Palladium's electron affinity is 0.56 eV.

The electron affinity of the niobium atom is 0.92 eV.

What is the electron affinity of praseodymium? It is 0.11 eV.

For ruthenium, the electron affinity is 1.05 eV.

Tables give the electron affinity of rubidium as 0.49 eV.

Uranium's electron affinity is 0.31 eV.

The measured electron affinity of gold is 2.31 eV.

The electron affinity of arsenic is 0.80 eV.

For hafnium, the electron affinity is 0.18 eV.

Xenon has no positive electron affinity: its atomic anion is unbound.